[PBE+D2] graphite (C) (No. 194), under biaxial strain of +1.2% in the (0001) plane: V/N = 8.7 Å³ per atom; vs measured: unstrained C (P63/mmc): volume = 8.82 Å³/atom (diffraction)
[DFT (PBEsol)] In (No. 139): V/N = 25.6 Å³ per atom; vs measured: volume = 26.14 Å³/atom (diffraction)
[DFT (r2SCAN)] Mn3CuSi4 (R3): V/N = 11.6 Å³ per atom
[DFT (PBE)] yuanjiangite (AuSn), under biaxial strain of +1.6% in the (11-20) plane: V/N = 24.4 Å³ per atom; vs measured: unstrained AuSn (P63/mmc): volume = 22.35 Å³/atom (diffraction)
[DFT (r2SCAN)] Na₂BaS₂ (No. 164): V/N = 27.0 Å³ per atom
[DFT (r2SCAN)] TlPbBi (No. 187): V/N = 31.9 Å³ per atom
[DFT (PBE)] LiTi₂Al₅ (No. 123): V/N = 15.6 Å³ per atom
[DFT (PBEsol)] InGaNAs (No. 160): V/N = 18.7 Å³ per atom